DFT results

At the N12 level, monoclinic CsRbKAt3 in C2/m shows an average volume per atom of 55.7 Å^3/atom.
According to r2SCAN, monoclinic Y4RuIn2 in C2/m has an average volume per atom of 26.9 Å^3/atom.
According to r2SCAN, tetragonal Mn6SiGe in P4/mmm (remark: doubtful: the cells may be in different spin or electronic states, so their differences needn't come from the stated change) has an average volume per atom of 12.5 Å^3/atom.
According to r2SCAN, PdAuIn4 in P4/mmm has an average volume per atom of 22.7 Å^3/atom.
According to r2SCAN+rVV10, tetragonal Li2SnGeS4 in I-42m has an average volume per atom of 20.1 Å^3/atom.
At the r2SCAN level, Cs3Ag2LaF9 in P-3m1 shows an average volume per atom of 19.8 Å^3/atom.
At the r2SCAN level, Fe5Co3 in Im-3m shows an average volume per atom of 11.4 Å^3/atom.
At the r2SCAN level, monoclinic Li3DyEr2S6 in C2/m shows an average volume per atom of 20.1 Å^3/atom.
At the r2SCAN-L level, Pd2Tl3 in P-3m1 shows an average volume per atom of 23.0 Å^3/atom.
According to PET-OMAD-S (machine-learned potential), monoclinic MgV2S6 in C2/m (-1.5% biaxial strain in the (001) plane) has an average volume per atom of 21.9 Å^3/atom.
At the r2SCAN+rVV10 level, monoclinic La6AuSe5 in C2/m shows an average volume per atom of 28.5 Å^3/atom.
According to HSE06, orthorhombic Rh6CoPt in Cmmm (remark: doubtful) has an average volume per atom of 13.7 Å^3/atom.
According to PBEsol, tetragonal HfTa2Ru3 in P4/mmm has an average volume per atom of 15.8 Å^3/atom.
At the r2SCAN+rVV10 level, monoclinic Bi2PdF8 in C2/m shows an average volume per atom of 12.9 Å^3/atom.
At the r2SCAN level, trigonal In2NAs in P3m1 (+1.5% biaxial strain in the (10-10) plane) shows an average volume per atom of 21.8 Å^3/atom.
At the PBEsol level, orthorhombic aluminum tetraoxycarbide (Al4CO4) in Cmc21 (+1.5% uniaxial strain along [001]) shows an average volume per atom of 12.7 Å^3/atom. In experiments on unstrained Al4CO4 (Cmc21), the volume is 12.46 Å³/atom (diffraction).
At the r2SCAN level, Zn2GaAl3 in C2/m shows an average volume per atom of 15.7 Å^3/atom.
According to r2SCAN, Zr6AlO in R-3 has an average volume per atom of 19.8 Å^3/atom.
At the r2SCAN level, monoclinic YScNi2Bi2 in Pm shows an average volume per atom of 21.2 Å^3/atom.
According to r2SCAN, orthorhombic NaInSe in Cmcm has an average volume per atom of 27.4 Å^3/atom.
According to PET-OMat-S (machine-learned potential), calcite-type indium borate in R-3c (-1% uniaxial strain along [1-100]) has an average volume per atom of 10.9 Å^3/atom. In the lab, unstrained InBO3 (R-3c) shows a volume of 10.36 Å³/atom (296 K, diffraction).
At the r2SCAN level, cubic VMnRuIr in F-43m shows an average volume per atom of 13.7 Å^3/atom.
According to PBEsol, monoclinic Y2HfZn3 in C2/m has an average volume per atom of 20.1 Å^3/atom.
At the r2SCAN+rVV10 level, triclinic C6H8ClNO2 in P-1 shows an average volume per atom of 9.1 Å^3/atom. Experimentally, it has a volume of 9.67 Å³/atom (200 K, diffraction).
According to r2SCAN, NaAg4Br5 in I4/mmm (+1.6% biaxial strain in the (001) plane) has an average volume per atom of 25.0 Å^3/atom.
According to r2SCAN, SrIr2Zn in R-3m has an average volume per atom of 22.8 Å^3/atom.
At the PBEsol level, orthorhombic Ba2MgBi2 in Cmc21 shows an average volume per atom of 38.9 Å^3/atom.
At the rVV10 level, triclinic C5H3BrN2O2 in P1 (at 4 GPa) shows an average volume per atom of 10.0 Å^3/atom.
According to r2SCAN+D3(BJ), Hf3SSe5 in P3m1 (at 2 GPa) has an average volume per atom of 23.4 Å^3/atom.
At the r2SCAN+rVV10 level, triclinic C16H12BrN3S in P-1 shows an average volume per atom of 10.5 Å^3/atom.
According to HSE06, cubic Mg6SnO8 in Fm-3m has an average volume per atom of 10.3 Å^3/atom.
At the SCAN+rVV10 level, triclinic SiGe2P3 in P-1 shows an average volume per atom of 21.4 Å^3/atom.